With DFT-r2SCAN, we obtain for Nd3O3(PO4) (C2/m) a cell volume per atom of 15.3 Å^3/atom.

Calculations on tetragonal Ba2BrClH2 (P4mm, no. 99) with DFT-r2SCAN yield a chlorine 3p occupation number per atom of 5.8 and a centre of gravity of the occupied Cl 3p states with respect to the top of the valence band of -2.37 eV.

Calculations on tetragonal ordered Zn2Se0.5S0.5Po (I-4, no. 82) (+3% uniaxial strain along [110], other dimensions held) with PET-MAD-S 1.6 (machine-learned potential) yield a lowest q = 0 optical phonon frequency ν_opt (minus sign if imaginary) of 53.75 cm^-1.

With DFT-r2SCAN, we obtain for orthorhombic BrCs4H3 (Pmmm, no. 47) a formation energy of -0.70 eV per atom.

Calculations on the (010) surface of Zn5Ga12O2N14 (Imm2) with DFT-r2SCAN yield a surface ionization potential (IP) of 4.69 eV.

Calculations on tetragonal ordered Mg0.75Cd0.125Zn0.125O (P4/mmm, no. 123) with DFT-r2SCAN yield a Mg RMS displacement per axis at 298 K of 0.070 Å, a Cd RMS displacement per axis at 298 K of 0.060 Å, a Zn RMS displacement per axis at 298 K of 0.069 Å and an O RMS displacement per axis at 298 K of 0.071 Å.

With r2SCAN with HSE06 band edges, we obtain for Mg on the Al site (Mg_Al) in monoclinic Al2GaN3 (Cc, no. 9) (site 4a at 0 0.25 0.5, in the growth that favours it most) (remark: further charges may be stable) a formation energy at the VBM for charge state 0 of 2.20 eV and a formation energy at the VBM for charge state -1 of 3.26 eV.

With r2SCAN+rVV10, we obtain for trigonal Br6GeSmTl (P312, no. 149) a valence-band separation Ev1 − Ev2 of 1.03 eV.

Calculations on a neutral Zn-on-Cd antisite (site 1 of 2) in Cd4ZnTe5 (I-4m2) (30-atom cell) with DFT-PBEsol yield a theoretical widest DOS gap near the Fermi level EF of 0.690 eV and a theoretical HOMO-LUMO energy gap ΔEHL of 0.690 eV. When Cd0.8Zn0.2Te (alloy, F-43m) is measured, the optical gap is 1.57 eV (300 K, transmission cut-on energy, optical transmission).

With LAK, we obtain for tetragonal NbO4Sc (I41/a, no. 88) a theoretical band gap of 3.95 eV. Experiment gives NbO4Sc (monoclinic wolframite-type, P2/c) a band gap of 4.8 eV (powder, UV-vis diffuse reflectance).

Calculations on stannite Cu2GeHgS4 (I-42m, no. 121) with DFT-r2SCAN yield a highest phonon frequency ω_max of 386 cm^-1, a highest long-wavelength LO phonon frequency ωLO of 381 cm^-1, an arithmetic mean of the phonon frequencies of 192 cm^-1, a TD derived from the average phonon frequency of 369 K, a maximum phonon gap of 58 cm^-1 and a phonon zero-point energy EZP of 35.7 meV per atom.

With DFT-r2SCAN, we obtain for orthorhombic AlRu2Sc2 (Immm, no. 71) an absolute value of the nuclear quadrupole coupling constant of ruthenium of 126 MHz, a highest pure quadrupole resonance frequency of ruthenium of 36.6 MHz, a Vzz(Al) of 4.75 ×10²¹ V/m², a (Vxx − Vyy)/Vzz at the Al site of 0.58, an absolute value of the nuclear quadrupole coupling constant of aluminum of 16.8 MHz and a highest pure quadrupole resonance frequency of aluminum of 4.78 MHz.

With DFT-r2SCAN, we obtain for MgPd6Pt2 (P42/mnm) a cell volume per atom of 15.0 Å^3/atom.

With SCAN+rVV10, we obtain for tetragonal BeO2Rb2 (I4/mmm, no. 139) (on the lattice of K2BeO2) a theoretical band gap of 3.49 eV.

With DFT-r2SCAN, we obtain for orthorhombic Ru3V4W (Pmmm, no. 47) a Vzz(W) of -17.8 ×10²¹ V/m² and a (Vxx − Vyy)/Vzz at the W site of 0.24.

With r2SCAN with HSE06 band edges, we obtain for interstitial In in Bi2In4S9 (P-3c1) (in the growth that favours it most) (remark: further charges may be stable) a defect formation energy with EF halfway between the VBM and CBM of 0.45 eV.

Calculations on rhombohedral Gd6O12U with r2SCAN shifted to the HSE06 gap yield a long-wavelength refractive index of 2.01, a high-frequency dielectric constant of 4.05, a refractive index n (λ = 589 nm) of 2.05, a birefringence in the long-wavelength limit of 0.046, a birefringence Δn at 589 nm of 0.049 and a constringence of 36.

Calculations on the Hf–Hf complex (Hf_Y–Hf_Y) in C-type O3Y2 with DFT-r2SCAN yield a trap level Et − Ev (2+/+) of 4.11 eV, a trap level Et − Ev (+/0) of 4.34 eV and a trap level Et − Ev (0/-) of 4.53 eV.

Calculations on ZrCu2 (Cmcm) with MACE-MPA-0 (machine-learned potential) yield a cell volume per atom of 15.8 Å^3/atom.

Calculations on tetragonal AsFeMn with DFT-r2SCAN (remark: metallic, and in good metals electrons carry most of the heat) yield a B/G ratio of 1.86, a compressional wave velocity of 4.86 km s⁻¹, a S-wave velocity VS of 2.72 km s⁻¹, an average sound velocity of 3.03 km s⁻¹, a Debye temperature TD of 369 K and a minimum phonon thermal conductivity of 0.96 W m-1 K-1.

With r2SCAN+rVV10, we obtain for tetragonal BiSn2Te (I41/amd, no. 141) a Vzz(Te) of 0.81 ×10²¹ V/m² and a (Vxx − Vyy)/Vzz at the Te site of 0.00.

With r2SCAN + spin-orbit coupling, we obtain for electrons as charge carriers in trigonal CaO6SnTe (P-31c, no. 163) a 600 K Seebeck coefficient when doped to 1e+18 carriers per cubic centimeter of -477 μV/K, a 600 K Seebeck coefficient when doped to 1e+19 carriers per cubic centimeter of -283 μV/K and a 600 K Seebeck coefficient when doped to 1e+20 carriers per cubic centimeter of -115 μV/K.

Calculations on monoclinic Cs2GeSe3 (C2/m, no. 12) with r2SCAN+rVV10 shifted to the HSE06 gap yield a long-wavelength refractive index of 2.08, a high-frequency dielectric constant of 4.33, a refractive index n (λ = 589 nm) of 2.19, a birefringence in the long-wavelength limit of 0.143, a birefringence Δn at 589 nm of 0.176 and a constringence of 12.

Calculations on orthorhombic S2Si with RS-DDH yield an extinction coefficient k at 589 nm of 0.000.